Simulation summary

Task: estimate the HSE06 result for monoclinic CuMn2SnCl8 in P2/m.
Answer: computed smallest direct gap 0.76 eV

Q: What does HSE06 give for monoclinic Ba4Cu2O7 in P21/c?
A: The computed smallest direct gap is 2.19 eV and the computed Eg^SOC is 2.15 eV.

Q: What does HSE06 give for monoclinic SrBiAlS4 in P21/m?
A: The computed smallest direct gap is 2.70 eV, the computed Eg^SOC is 2.20 eV and the computed min. direct gap (incl. SOC) is 2.27 eV.

Task: estimate the HSE06 result for orthorhombic ZnIn2NF5 in Pmn21.
Answer: computed smallest direct gap 1.89 eV

Q: What does r²SCANh give for α-NaFeO2-type SrHfN2 in R-3m?
A: The computed smallest direct gap is 1.83 eV, the ρ is 8.59 g/cm^3 and the E_compound − E_competing phases is 14 meV atom⁻¹.

Q: What does HSE06 give for tetragonal Cs2PaI5Cl in I4mm?
A: The computed smallest direct gap is 3.25 eV.

Q: What does HSE06 give for CaNiP4O12 in C2/c?
A: The computed smallest direct gap is 6.11 eV.

Task: estimate the r²SCAN+U result for trigonal NiTa2O6 in P321.
Answer: computed smallest direct gap 3.51 eV

Q: What does HSE06 give for tetragonal Ag2HgSnTe4 in I-42m?
A: The computed smallest direct gap is 0.27 eV and the computed Eg^SOC is 0.00 eV.

Q: What does HSE06 give for orthorhombic CuMnVO4 in Cmcm?
A: The computed smallest direct gap is 2.52 eV.

Task: estimate the HSE06 result for Li2AcInS4 in I-42m.
Answer: computed smallest direct gap 3.91 eV, computed Eg^SOC 3.43 eV and computed min. direct gap (incl. SOC) 3.84 eV

Q: What does HSE06 give for PbHg2O4 in C2/m?
A: The computed smallest direct gap is 1.46 eV and the computed Eg^SOC is 0.95 eV.

Task: estimate the HSE06 result for (NH4)2Se2 in Amm2.
Answer: computed smallest direct gap 2.20 eV and computed Eg^SOC 1.36 eV

Task: estimate the HSE06 result for Cu2BeSiSe4 in I-42m.
Answer: computed smallest direct gap 1.75 eV and computed Eg^SOC 1.66 eV

Task: estimate the r²SCAN result for rutile-type ZrO2 (spin polarisation off).
Answer: computed smallest direct gap 4.13 eV
In experiments on ZrO2 (monoclinic, P21/c), the smallest direct gap is 5.3 eV (electron energy loss spectroscopy).

Q: What does HSE06 give for Cs4I3Cl in Cmmm?
A: The computed smallest direct gap is 4.91 eV, the computed Eg^SOC is 4.63 eV and the computed min. direct gap (incl. SOC) is 4.63 eV.